compound & space group & case & method & result & lab value \\
\hline
FrScO$_2$ & #194 & - & HSE & computed band-gap energy 3.63 eV & - \\
β-CsBiS$_2$ & #14 & - & r2SCAN+rVV10 & volume per atom 33.2 A^3/atom & - \\
Ba$_3$Ta$_2$O$_8$ & #166 & Zr substitutional on Ta, site fraction 1/4 & r²SCAN & total spin magnetic moment of the cell 1 μ_B; maximum spin magnetic moment on a single atom 0.225 μ_B & - \\
UBr4Cl & #2 & - & r2SCAN+rVV10 & shortest U–Cl distance 2.47 Å; shortest U–Br distance 2.62 Å & - \\
Rb$_5$AgP$_2$ & #194 & - & r2SCAN+rVV10 & electron effective mass in the ab plane 0.32 m_e; effective electron mass in the c direction 0.22 m_e & - \\
BaAg$_2$Sn$_2$ & #139 & - & PBEsol+D3(BJ) & volume per atom 24.8 A^3/atom & volume 26.26 Å³/atom (diffraction) \\
HfPdSb & #62 & - & r²SCAN & V$_{zz}$(Hf) -14.5 ×10²¹ V/m²; (V$_{xx}$ − V$_{yy}$)/V$_{zz}$ at the Hf site 0.39; modulus of the hafnium nuclear quadrupole coupling e²Qq/h 1180 MHz; highest zero-field quadrupole resonance frequency of the Hf nuclei 249 MHz; V$_{zz}$(Pd) -2.43 ×10²¹ V/m²; (V$_{xx}$ − V$_{yy}$)/V$_{zz}$ at the Pd site 0.20 & - \\
C30H32N2O2S2Si2 & P-1 & - & r2SCAN+rVV10 & 2p orbital population per N atom (occupied states) 3.5; band center ε_2p − E$_{VBM}$ of occupied N states -4.23 eV; 1s orbital population per H atom (occupied states) 0.6; band center ε_1s − E$_{VBM}$ of occupied H states -5.33 eV; 3p orbital population per Si atom (occupied states) 1.5; band center ε_3p − E$_{VBM}$ of occupied Si states -3.88 eV & - \\